DFT results

Crystal; Space group; Case; experiment; Method; Remark; Result
VPd4Pt3; Pmmn, No. 59; -; -; r²SCAN; -; V/N 15 Å³/atom
CsO3Cl; R3m, No. 160; -; volume = 19.67 Å³/atom (298 K, diffraction); HSE06; -; V/N 21 Å³/atom
Ga2AlAsSe3; Cm, No. 8; -; -; r²SCAN+rVV10; -; conduction-band effective mass 0.15 m₀
GdIn3; Pm-3m, No. 221; -; -; optB88-vdW; in its own antiferromagnetic order; magnetization M 0.0 μ_B/atom
In5P2Sb3; Cm; neutral Sb-on-In antisite (site 3 of 5), 40-atom cell; -; HSE06; -; calculated energy of the lowest unoccupied state relative to the highest occupied state 0.000 eV
Na2UPu2Se6; C2/m; -; -; r²SCAN+rVV10; -; "effective mass of holes in the a direction 0.76 m₀; mh* (∥ b) 2.3 m₀; hole effective mass perpendicular to the ab plane 18 m₀"
glassy tin magnesium zinc tungsten oxide (Mg/(Sn+Mg+Zn+W) = 0.23, Zn/(Sn+Mg+Zn+W) = 0.16, W/(Sn+Mg+Zn+W) = 0.05); -; -; -; r²SCAN+rVV10; "a learned potential made the glass; this method failed its lab check; its conductivities tend to be low"; "thermal conductivity at 100 K from Allen-Feldman theory 0.417 W/mK; thermal conductivity at 150 K from Allen-Feldman theory 0.564 W/mK; thermal conductivity at 200 K from Allen-Feldman theory 0.667 W/mK; thermal conductivity at 250 K from Allen-Feldman theory 0.738 W/mK; thermal conductivity at 400 K from Allen-Feldman theory 0.851 W/mK; thermal conductivity at 500 K from Allen-Feldman theory 0.885 W/mK"
SrScNi10; Pmmm, No. 47; -; -; r²SCAN; -; calculated Eg 0.0 eV